Ba2BiTaO6 (R-3)
functional: HSE06 hybrid DFT
theoretical minimum direct band gap: 3.64 eV
theoretical E_gap with SO coupling: 2.98 eV
volumetric mass density: 8.05 g/cm3
energy above the convex hull of competing phases: 25 meV per atom
observed: Ba2BiTaO6 (R-3): band gap = 3.2 eV (film, 40 nm, optical absorption)

Ba3PbF8 (Pm-3m)
functional: DFT (PBEsol)
transverse elastic wave velocity in the polycrystal: 2.096 km s⁻¹
θD from the mean sound velocity: 263.9 K

NaAgF4 (I4/mcm)
functional: HSE06 hybrid DFT
E_f: -1.71 eV/atom

Rb2InGaH4 (Amm2)
functional: r2SCAN meta-GGA
net spin moment: 0.00 μB/atom

KNbSe2 (P6_3/mmc), -3% (0001) biaxial strain
functional: DFT (PBE)
theoretical band gap: 0.77 eV

FeNF3 (I4_1md)
functional: r²SCAN+U
energy above the convex hull of competing phases: 19 meV per atom

Sr3CoIrO6 (R-3c)
functional: DFT (PBEsol)
cell volume per atom: 13.2 Å^3/atom

LiSn2As2 (R-3m)
functional: isotropic Eliashberg theory in r²SCAN
superconducting critical temperature Tc (isotropic Migdal–Eliashberg, r2SCAN): 2.7 K

Sr2CoSnO6 (R-3)
functional: r²SCAN+rVV10
cell volume per atom: 11.8 Å^3/atom

fcc technetium
functional: DFT (PBE)
bulk elastic modulus: 303 GPa
observed: Tc (P63/mmc): bulk modulus = 288 GPa (X-ray diffraction in a diamond anvil cell to 67 GPa)

CaHgO2 (R-3m)
functional: HSE06 hybrid DFT
theoretical minimum direct band gap: 4.25 eV

CoF2 (P3221)
functional: r²SCAN+U
net spin moment: 0.00 μB/atom

Cs3Ag3Sb2 (R-3m), temperature: 600, carriers: holes, doping: 19
functional: strained cells' stresses (r²SCAN+rVV10)
longitudinal elastic stiffness given to AMSET: 30 GPa

TlVOF4 (P4)
functional: at 0 K, r²SCAN
largest clamped electro-optic coefficient: 4.10 pm/V
highest clamped EO figure of merit n³r: 20.7 pm/V
clamped (n³r/ε)_max with ε along the field: 1.60 pm/V

HoBiCd2O6 (R3)
functional: HSE06 hybrid DFT
remark: 4f levels left out
theoretical minimum direct band gap: 2.64 eV

CaIr3BeB (P-6m2)
functional: anisotropic Eliashberg theory in PBEsol
anisotropic Eliashberg Tc: 0.5 K